DFT results

| crystal | space group | system | functional | remark | highest zone-center phonon [cm-1] | experiment |
|---|---|---|---|---|---|---|
| fluorite-type strontium fluoride | - | (001) in-plane biaxial strain of -0.8% | DFT (LDA) | without LO-TO splitting | 311 | unstrained SrF2 (fluorite, Fm-3m): highest zone-centre phonon 383 cm⁻¹ (300 K) |
| AlB2-type yttrium diboride | - | (10-10) in-plane biaxial strain of -0.75% | DFT-PBEsol | without LO-TO splitting | 649 | - |
| tetragonal VNbC | I-4m2 | - | PET-MAD-S 1.6 (machine-learned potential) | without LO-TO splitting | 785 | - |
| cubic calcium hexaboride | Pm-3m | - | DFT-PBEsol | without LO-TO splitting | 1306 | highest zone-centre phonon 1291 cm⁻¹ (13 K, Raman scattering) |
| fluorite calcium fluoride | - | P = 8 GPa | DFT-PBEsol | without LO-TO splitting | 361 | CaF2 (fluorite, Fm-3m) at ambient pressure: highest zone-centre phonon 323 cm⁻¹ (single crystal, 300 K, Raman spectroscopy) |
| Ag2CuAl | I-4m2 | - | SevenNet-l3i5 (machine-learned potential) | without LO-TO splitting | 184 | - |
| trigonal EuSiSb2 | P3m1 | - | SevenNet-l3i5 (machine-learned potential) | doubtful: it relaxed to a cell whose proportions differ from the given one's by over 8%; without LO-TO splitting | 355 | - |
| rhombohedral Bi3ScO6 | R-3 | - | DFT (r2SCAN) | without LO-TO splitting | 634 | - |
| hcp Sc | P63/mmc | - | PET-OMAD-S (machine-learned potential) | without LO-TO splitting | 190 | highest zone-centre phonon 230.5 cm⁻¹ (inelastic neutron scattering) |
| AlB2-type niobium diboride | P6/mmm | - | DFT-PBEsol | without LO-TO splitting | 809 | - |
| hexagonal close-packed zirconium | - | - | DFT-PBE | without LO-TO splitting | 149 | - |
| KCuAu2S2 | P2/c | - | DFT (r2SCAN) | without LO-TO splitting | 389 | - |
| tetragonal ordered TiTa0.5Nb0.5C2 | P4/mmm | - | DFT-PBEsol | doubtful; without LO-TO splitting | 687 | - |
| Cd2STe | R3m | - | PET-OMAD-S (machine-learned potential) | without LO-TO splitting | 255 | - |
| zincite (zinc oxide) | - | +1% strain applied along the [0001] axis | DFT-PBEsol | without LO-TO splitting | 531 | unstrained ZnO (P63mc): highest zone-centre phonon 551.7 cm⁻¹ (single crystal, 10 K, inelastic neutron scattering) |
| tetragonal thallium gallium diselenide | I4/mcm | - | DFT-PBEsol | without LO-TO splitting | 267 | - |
| cubic titanium carbide | - | P = 6 GPa | MACE-MPA-0 (machine-learned potential) | without LO-TO splitting | 484 | - |
| zinc-blende BeS | F-43m | -3% uniaxial strain along [111] | PET-OMAD-S (machine-learned potential) | without LO-TO splitting | 605 | - |
| ZrWC | P3m1 | - | DFT (r2SCAN) | without LO-TO splitting | 615 | - |
| orthorhombic RaPb2Cl6 | Immm | - | r2SCAN+rVV10 | without LO-TO splitting | 202 | - |
| orthorhombic BeTh2O4Se | Pbcm | - | hybrid DFT (HSE06) | without LO-TO splitting | 779 | - |
| cubic LiMgPdCd | F-43m | - | DFT-PBEsol | without LO-TO splitting | 352 | - |
| zinc-blende gallium bismuthide | F-43m | - | DFT-PBE | without LO-TO splitting | 169 | - |
| monoclinic Li6Zr4S11 | C2/m | - | DFT (r2SCAN) | without LO-TO splitting | 418 | - |